{"compound": "Zn3GaAlSe6", "space_group": "R3", "method": "r2SCAN meta-GGA", "nearest neighbours (Zn–Se) [Å]": 2.37, "nearest neighbours (Al–Se) [Å]": 2.41, "nearest neighbours (Ga–Se) [Å]": 2.42}
{"compound": "NbSe2Br2", "space_group": "C2/m", "system": "2D sheet, 2 layers thick", "method": "r2SCAN+D3(BJ)-ATM", "hole mass (harmonic mean over directions) [m_e]": 3.304}
{"compound": "PdPtS2", "space_group": "Pmmm", "method": "r2SCAN shifted to the HSE06 gap", "computed onset above band gap [eV]": 0.30, "onset of direct absorption at 10 per μm [eV]": 1.97, "efficiency of an ideal solar cell 0.5 μm thick by direct absorption [%]": 22.4}
{"compound": "MgSeO3", "space_group": "Pnma", "system": "mobile electrons", "method": "r2SCAN + SOC", "Seebeck coefficient at 900 K (doping 1e+18 per cm³) [μV/K]": -752, "Seebeck coefficient at 900 K (doping 1e+19 per cm³) [μV/K]": -554, "Seebeck coefficient at 900 K (doping 1e+20 per cm³) [μV/K]": -356, "Seebeck coefficient at 900 K (doping 1e+21 per cm³) [μV/K]": -165}
{"compound": "FrIrCl6", "space_group": "R-3m", "system": "193Ir Mössbauer parameters", "method": "r2SCAN+rVV10", "isomer shift against Ir metal (Ir) [mm/s]": -0.35}
{"compound": "La2TiO5", "space_group": "Pnma", "system": "calculated at 300 K", "method": "r2SCAN meta-GGA", "lattice thermal conductivity (a) [W/(m K)]": 2.0, "lattice thermal conductivity (b) [W/(m K)]": 4.3, "lattice thermal conductivity (c) [W/(m K)]": 2.0}
{"compound": "hexagonal La2O3", "space_group": "P-3m1", "system": "N on O's site next to Zr on La's site", "method": "HSE06 hybrid DFT", "remark": "the host may rearrange around N_O–Zr_La(+6); N_O–Zr_La(+6) may not be converged; shallow levels aren't counted", "highest stable charge [e]": 6}
{"compound": "CaMg2SbN", "space_group": "P4/mmm", "system": "at 600 K", "method": "r2SCAN meta-GGA", "cubic forces at classical thermal displacements percent of harmonic": 20, "four phonon percent of heat carrying phonons scattering": 26, "tunnelling percent of conductivity": 11}
{"compound": "FrSc(CO3)2", "space_group": "C2/c", "method": "HSE06 hybrid DFT", "computed least direct gap [eV]": 5.68, "computed band gap with spin-orbit coupling [eV]": 5.37, "computed least direct gap with spin-orbit coupling [eV]": 5.68}
{"compound": "buetschliite-type K2Mn(SeO3)2", "method": "r2SCAN+U", "quadrupole coupling size (Mn) [MHz]": 8.12, "highest NQR line (Mn) [MHz]": 2.44, "field gradient Vzz (Se) [×10²¹ V/m²]": -34.3, "field gradient's asymmetry (Se)": 0.00, "field gradient Vzz (O) [×10²¹ V/m²]": 13.4, "field gradient's asymmetry (O)": 0.06}
{"compound": "(100) ZrCoSi surface", "space_group": "P4/nmm", "system": "13.0 Å thick film", "method": "MACE-MPA-0 (machine-learned potential)", "surface energy [J/m2]": 2.40}
{"compound": "BaCu2Se2", "space_group": "I4/mmm", "method": "r2SCAN + SOC", "remark": "The undoped crystal's own electrons and holes change the coefficient by 10 μV/K or more up to 10¹⁸ per cm³ at 600 K and up to 10¹⁹ at 900 K, and the second set's often at heavier doping and lower temperature too. Those values, of which some even have their sign reversed, hang on the gap, and on giving electrons and holes the same relaxation time. r2SCAN usually makes a gap too narrow. HSE06 gives these bands a gap of 1.16 eV", "undoped Seebeck coefficient (a, 300 K) [μV/K]": -802, "undoped Seebeck coefficient (a, 600 K) [μV/K]": -442, "undoped Seebeck coefficient (a, 900 K) [μV/K]": -299, "undoped Seebeck coefficient (c, 300 K) [μV/K]": 913, "undoped Seebeck coefficient (c, 600 K) [μV/K]": 662, "undoped Seebeck coefficient (c, 900 K) [μV/K]": 540}
{"compound": "CoV", "space_group": "Pm-3m", "system": "+1% uniaxial deformation along [110]", "method": "OFR2", "volume [Å³/atom]": 11.8}
{"compound": "Cs4AuCl3", "space_group": "Im-3m", "method": "r2SCAN meta-GGA", "net magnetic moment [μB/atom]": 0.00}
{"compound": "Ba2In2O5", "space_group": "Ima2", "method": "r2SCAN meta-GGA", "computed band gap [eV]": 1.40, "experiment": "optical gap = 2.94 eV (at an unstated temperature, by diffuse reflectance spectroscopy, on a polycrystal)"}
{"compound": "Zr2CoCuSn2", "space_group": "P3m1", "method": "r2SCAN meta-GGA", "electrons per atom (filled shells, Zr 4d)": 3.2, "band centre from the Fermi level (filled shells, Zr 4d) [eV]": -2.48, "electrons per atom (filled shells, Co 3d)": 7.9, "band centre from the Fermi level (filled shells, Co 3d) [eV]": -1.90, "electrons per atom (filled shells, Cu 3d)": 9.7, "band centre from the Fermi level (filled shells, Cu 3d) [eV]": -3.95}